Formula & Space group & System & Method & Remark & Result & expt. \\
\hline
(H3O)Cl·H2O & Pm & - & optB86b-vdW & - & mass per unit volume 1.42 g cm⁻³; E$_{compound}$ − E$_{competing}$ phases 16 meV/atom & HCl(H2O)2 (solid, P21/c): density = 1.46 g/cm³ \\
orthorhombic potassium tritelluride & #71 & gap: HSE06, wavelength: 589, thickness: 500 & an independent-particle absorption spectrum (r2SCAN, shifted to HSE06's gap) & - & calculated optical absorption edge minus bandgap 0.62 eV; polarization-dependent absorption edge shift 1.25 eV; photovoltaic efficiency limit for an absorber thickness of 500 nm 16.0 % & - \\
cubic GdRu$_{6}$SnC$_{2}$ & #225 & - & r2SCAN meta-GGA & - & volume 13.8 Å3/atom & - \\
rhombohedral sodium gadolinium sulfide & #166 & - & r2SCAN+rVV10 & - & enthalpy of formation -2.11 eV atom⁻¹ & - \\
double perovskite Sr$_{2}$CaMoO$_{6}$ & - & - & r2SCAN meta-GGA & - & volume 13.8 Å3/atom & volume = 13.79 Å³/atom (diffraction) \\
orthorhombic MnB$_{4}$O$_{5}$N$_{2}$ & #44 & - & r2SCAN meta-GGA & - & enthalpy of formation -1.95 eV atom⁻¹ & - \\
rhombohedral CaLu$_{2}$CF$_{4}$ & #166 & - & r2SCAN meta-GGA & - & mass per unit volume 7.35 g cm⁻³; E$_{compound}$ − E$_{competing}$ phases 25 meV/atom; E$_{coh}$ 5.97 eV atom⁻¹ & - \\
hexagonal NdPt$_{3}$Be$_{2}$ & #191 & - & r2SCAN+rVV10, from the Fermi surface & - & direction-averaged plasma frequency 5.47 eV & - \\
monoclinic NaHTe & #11 & - & r2SCAN meta-GGA & - & mass per unit volume 3.48 g cm⁻³; E$_{compound}$ − E$_{competing}$ phases 89 meV/atom; E$_{coh}$ 2.38 eV atom⁻¹ & - \\
monoclinic Tl$_{2}$ZrS$_{3}$ & #11 & - & HSE06 hybrid DFT & - & calculated energy gap 1.56 eV & - \\
ScGaN2 & P3m1 & - & GGA-PBE & - & m$_{h}$* (harmonic average over directions) 2.369 m0 & - \\
cubic Ra$_{2}$LuSbO$_{6}$ & #225 & - & r2SCAN meta-GGA & - & Fröhlich electron–LO-phonon coupling constant α for the conduction band 1.69; Fröhlich polaron binding energy for electrons 101.3 meV; Fröhlich hole–LO-phonon coupling constant α 5.50; Fröhlich polaron binding energy for holes 351.0 meV; high-frequency dielectric constant ε$_{∞}$ used in the polaron model 4.11; total (electronic + ionic) dielectric constant used for polaron modeling 17.9 & - \\
Sc3Fe4AlGe & I212121 & - & r2SCAN meta-GGA & - & maximum local magnetic moment 2.53 μ_B; magnetization 0.59 T; absolute DOS spin polarization at E$_{F}$ 27 %; energy of the lowest non-ferromagnetic order relative to the ferromagnetic state 17.4 meV per magnetic atom & - \\
orthorhombic Tl$_{3}$Mg$_{2}$F$_{7}$ & #65 & - & G0W0@r2SCAN (with r2SCAN's spin-orbit coupling added) & - & minimum vertical band gap from one-shot GW with spin-orbit coupling 5.63 eV; calculated energy difference between the lowest direct and fundamental quasiparticle gaps (G₀W₀ including spin–orbit coupling) 0.00 eV & - \\
orthorhombic silver copper sulfide & #62 & Cd-for-Cu substitution, doped with 25% cadmium & GGA-PBE & - & mean distance between the dopant and its 3 nearest neighbours 2.591 Å; lattice volume change on a per-atom basis 9.035 % & - \\
Au3AgIn & P3m1 & (11-20) surface, 6.9 Å film & GGA-PBE & doubtful & slab thickness d between the centres of the outermost atoms 5.065 Å & - \\
BaAsS3 & P21/c & - & r2SCAN meta-GGA & - & enthalpy of formation -1.17 eV atom⁻¹ & - \\
2H-germanium & - & - & r2SCAN meta-GGA & - & volume 22.9 Å3/atom & Ge (Fd-3m): volume = 22.63 Å³/atom (298 K, diffraction) \\
CoNbTe2 & P21/c & - & r2SCAN+rVV10 & - & E(lowest non-altermagnetic order) − E(lowest altermagnetic order) 3.0 meV per magnetic atom; avg. altermagnetic splitting ΔE$_{avg}$ 0.048 eV; maximum altermagnetic splitting ΔE$_{max}$ 0.29 eV; current spin polarization along the optimal direction 6 % & - \\
orthorhombic ZrCu & #63 & - & r2SCAN meta-GGA & - & mass per unit volume 7.39 g cm⁻³; E$_{compound}$ − E$_{competing}$ phases 31 meV/atom; E$_{coh}$ 4.93 eV atom⁻¹; density of states at the Fermi energy 0.89 per eV per atom & ZrCu (amorphous): density = 7.404 g/cm³ \\
orthorhombic AuGaO$_{3}$ & #51 & - & r2SCAN+rVV10 & - & frequency of the lowest Γ-point optical mode 49 cm^-1; highest zone-centre vibrational frequency including the LO shift 856 cm^-1 & - \\
tetragonal SnGeSi$_{4}$ & #119 & - & GFN1-xTB (tight binding) & - & elastic constant C$_{44}$ 36.49 GPa; Poisson's ratio (Voigt–Reuss–Hill average) 0.320; Vickers hardness predicted by an empirical model 4.861 GPa; polycrystalline longitudinal elastic wave velocity v$_{l}$ 5.862 km s⁻¹; transverse wave speed c$_{T}$ in a polycrystalline solid 3.018 km s⁻¹; Debye temperature from elastic constants 349.9 K & - \\
hexagonal RbMgSb & #194 & - & HSEsol & - & calculated minimum direct energy gap 1.47 eV; mass per unit volume 3.52 g cm⁻³ & - \\
orthorhombic NaBa$_{2}$O & #67 & - & PBEsol with the coupling to phonons & - & γ 5.32 mJ/(mol K²) & - \\
rhombohedral HfSiC$_{2}$ & #160 & - & DFT-LDA & without LO-TO splitting & ω$_{max}$(Γ) 790 cm^-1 & - \\
orthorhombic VReB & #63 & - & r2SCAN meta-GGA & - & mass per unit volume 12.61 g cm⁻³; E$_{coh}$ 6.74 eV atom⁻¹; density of states at the Fermi energy 0.61 per eV per atom & - \\
zincblende zinc selenide & - & -2% (001) biaxial strain & GGA-PBEsol & - & calculated minimum vertical band gap 1.241 eV & unstrained ZnSe (sphalerite, F-43m): band gap = 2.58 eV (at Γ) \\
Cu2NiSnS4 & C2 & - & r2SCAN meta-GGA & - & enthalpy of formation -0.44 eV atom⁻¹ & - \\
Fe2O3 & Pnma & - & r2SCAN+U & - & mass per unit volume 4.79 g cm⁻³ & Fe2O3 (hematite, R-3c): density = 5.1 g/cm³ (natural mineral) \\
orthorhombic lead(II) oxide & #64 & - & HSE06 hybrid DFT & - & calculated minimum direct energy gap 3.21 eV & PbO (P4/nmm): smallest direct gap = 2.84 eV (300 K, optical absorption) \\
Ca3SiO & Pnma & - & r2SCAN+rVV10 & - & net magnetization 0.00 Bohr magnetons per atom & - \\
trigonal silicon carbide & #156 & uniaxial strain ∥ [1$\bar{1}$00]: +1% & GFN1-xTB (tight binding) & - & volume 11.6 Å3/atom & unstrained SiC (R3m): volume = 10.36 Å³/atom (diffraction) \\